1. GaGeI in Cmcm: r2SCAN+rVV10 lattice thermal conductivity along the a axis at 300 K from the Boltzmann transport equation with r2SCAN 10.07 W/mK, lattice thermal cond. κ_latt ∥ b (T = 300 K, r2SCAN, Boltzmann eq.) 0.75 W/mK, κL along c at 300 K (r2SCAN-BTE) 6.07 W/mK, phonon MFP at 50% of cumulative κL at 300 K from the Boltzmann transport equation with r2SCAN 28.4 nm, directionally averaged lattice thermal conductivity κl at 300 K for a monoisotopic composition (Peierls–Boltzmann equation, r2SCAN) 5.73 W/mK, Γ_4ph/Γ_total of heat-carrying phonons at 300 K (r2SCAN, BTE) 19.4 %
2. PdSe2 in C2/c: r2SCAN meta-GGA lattice thermal conductivity along the a axis at 300 K from the Boltzmann transport equation with r2SCAN 8.52 W/mK, lattice thermal cond. κ_latt ∥ b (T = 300 K, r2SCAN, Boltzmann eq.) 4.92 W/mK, κL along c at 300 K (r2SCAN-BTE) 10.97 W/mK, phonon MFP at 50% of cumulative κL at 300 K from the Boltzmann transport equation with r2SCAN 47.8 nm, directionally averaged lattice thermal conductivity κl at 300 K for a monoisotopic composition (Peierls–Boltzmann equation, r2SCAN) 8.61 W/mK, Γ_4ph/Γ_total of heat-carrying phonons at 300 K (r2SCAN, BTE) 8.0 %; vs experimental value: PdSe2 (Pbca): thermal conductivity = 9.4 W/(m K) (nanostructure, 9.6 nm, in the basal plane, 295 K, suspended thermal bridge), thermal conductivity = 25.35 W/(m K) (nanostructure, 7.2 nm, in the basal plane, 295 K, micro-Raman thermometry)
3. ordered Mg0.5Cd0.5SnAs2 in #82: r2SCAN+rVV10 lattice thermal conductivity along the a axis at 300 K from the Boltzmann transport equation with r2SCAN 7.99 W/mK, lattice thermal cond. κ_latt ∥ b (T = 300 K, r2SCAN, Boltzmann eq.) 7.99 W/mK, κL along c at 300 K (r2SCAN-BTE) 7.56 W/mK, phonon MFP at 50% of cumulative κL at 300 K from the Boltzmann transport equation with r2SCAN 234.4 nm, directionally averaged lattice thermal conductivity κl at 300 K for a monoisotopic composition (Peierls–Boltzmann equation, r2SCAN) 7.96 W/mK, Γ_4ph/Γ_total of heat-carrying phonons at 300 K (r2SCAN, BTE) 14.3 %
4. barium tin phosphide Ba3Sn2P4 in #14: r2SCAN+rVV10 lattice thermal conductivity along the a axis at 300 K from the Boltzmann transport equation with r2SCAN 2.97 W/mK, lattice thermal cond. κ_latt ∥ b (T = 300 K, r2SCAN, Boltzmann eq.) 2.02 W/mK, κL along c at 300 K (r2SCAN-BTE) 2.60 W/mK, phonon MFP at 50% of cumulative κL at 300 K from the Boltzmann transport equation with r2SCAN 49.6 nm, directionally averaged lattice thermal conductivity κl at 300 K for a monoisotopic composition (Peierls–Boltzmann equation, r2SCAN) 2.49 W/mK, Γ_4ph/Γ_total of heat-carrying phonons at 300 K (r2SCAN, BTE) 5.6 %
5. barium zirconium sulfide Ba6ZrS8 in #225: r2SCAN meta-GGA lattice thermal conductivity along the a axis at 300 K from the Boltzmann transport equation with r2SCAN 2.42 W/mK, lattice thermal cond. κ_latt ∥ b (T = 300 K, r2SCAN, Boltzmann eq.) 2.42 W/mK, κL along c at 300 K (r2SCAN-BTE) 2.42 W/mK, phonon MFP at 50% of cumulative κL at 300 K from the Boltzmann transport equation with r2SCAN 85.6 nm, directionally averaged lattice thermal conductivity κl at 300 K for a monoisotopic composition (Peierls–Boltzmann equation, r2SCAN) 2.42 W/mK, Γ_4ph/Γ_total of heat-carrying phonons at 300 K (r2SCAN, BTE) 5.0 %
6. Y2TeSe2 in Immm: r2SCAN+rVV10 lattice thermal conductivity along the a axis at 300 K from the Boltzmann transport equation with r2SCAN 5.50 W/mK, lattice thermal cond. κ_latt ∥ b (T = 300 K, r2SCAN, Boltzmann eq.) 5.91 W/mK, κL along c at 300 K (r2SCAN-BTE) 2.94 W/mK, phonon MFP at 50% of cumulative κL at 300 K from the Boltzmann transport equation with r2SCAN 19.7 nm, directionally averaged lattice thermal conductivity κl at 300 K for a monoisotopic composition (Peierls–Boltzmann equation, r2SCAN) 4.85 W/mK, Γ_4ph/Γ_total of heat-carrying phonons at 300 K (r2SCAN, BTE) 20.2 %
7. Zn2GeO4 in #62: r2SCAN meta-GGA lattice thermal conductivity along the a axis at 300 K from the Boltzmann transport equation with r2SCAN 7.93 W/mK, lattice thermal cond. κ_latt ∥ b (T = 300 K, r2SCAN, Boltzmann eq.) 10.54 W/mK, κL along c at 300 K (r2SCAN-BTE) 11.77 W/mK, phonon MFP at 50% of cumulative κL at 300 K from the Boltzmann transport equation with r2SCAN 84.2 nm, directionally averaged lattice thermal conductivity κl at 300 K for a monoisotopic composition (Peierls–Boltzmann equation, r2SCAN) 10.36 W/mK, Γ_4ph/Γ_total of heat-carrying phonons at 300 K (r2SCAN, BTE) 9.1 %
8. Ca3Ge2P4 in #14: r2SCAN meta-GGA lattice thermal conductivity along the a axis at 300 K from the Boltzmann transport equation with r2SCAN 4.40 W/mK, lattice thermal cond. κ_latt ∥ b (T = 300 K, r2SCAN, Boltzmann eq.) 3.99 W/mK, κL along c at 300 K (r2SCAN-BTE) 5.54 W/mK, phonon MFP at 50% of cumulative κL at 300 K from the Boltzmann transport equation with r2SCAN 54.5 nm, directionally averaged lattice thermal conductivity κl at 300 K for a monoisotopic composition (Peierls–Boltzmann equation, r2SCAN) 4.66 W/mK, Γ_4ph/Γ_total of heat-carrying phonons at 300 K (r2SCAN, BTE) 3.6 %